First-principles data

PBEsol+U gives Ni2SiO4 spinel a maximum site-projected spin moment of 1.749 Bohr magnetons. Experimentally, Ni2SiO4 (Pnma) has an ordered moment of 2.03 μB (for Ni, 2 K, neutron powder diffraction).

DFT-LDA predicts that CSi3 (P3m1) has an atomic volume of 14.1 Å^3/atom.

r2SCAN+U+rVV10 gives MnPO4 (C2/c) a formation energy ΔEcp relative to the most competing phases of -41 meV per atom.

r2SCAN meta-GGA predicts that Lu(BF4)F2 (I-4) has a crystal density of 4.84 g/cc, a formation energy ΔEcp relative to the most competing phases of 33 meV per atom and a cohesive energy Ec of 5.66 eV atom⁻¹.

PET-OMat-S+D3(BJ) (machine-learned potential) gives a two-dimensional crystal of PtS2 (P-3m1) (2-layer slab) a cleaving energy of 0.63 J/m2.

r2SCAN meta-GGA gives Li3AuTe2 (Pn-3m) an atomic volume of 23.3 Å^3/atom.

DFT (PBEsol) gives hcp Cd a crystal density of 8.986 g/cc, a mean nearest-neighbor separation of 2.997 Å, a unit-cell edge length a of 2.997 Å, a cell length c of 5.343 Å and an average distance from the Cd site to its 12 nearest neighbors of 3.090 Å. In the lab, it shows a density of 8650 kg/m³ (hcp, 293 K) and a = 2.97 Å (hcp).

r2SCAN meta-GGA predicts that MgRh6P4 (P-6m2) (wavelength: 633, thickness: 10) has a fraction of incident solar radiation absorbed by a flat surface of 49 %, a daylight transmission through a film of thickness 10 nm of 26 % and a width of the spectral range with hyperbolic behavior of 0.00 eV.